With HSE06@PBE, we obtain for double perovskite Ba2CaMoO6 a computed E_g^dir of 3.991 eV. Calculations on RbLaO2 [R-3m, No. 166] (external pressure of 5 GPa) with AM05 yield a computed E_g^dir of 3.299 eV. With MS2, we obtain for SnBiSbTe4 [R3m, No. 160] a computed E_g^dir of 0.257 eV. With DFT (PBE), we obtain for Ga2AlN3 [I-4m2, No. 119] (keeping the In2AlN3 lattice) a computed E_g^dir of 0.902 eV. Experimentally, Ga2AlN3 (alloy, P63mc) has a band gap of 4.09 eV (film, photoluminescence peak).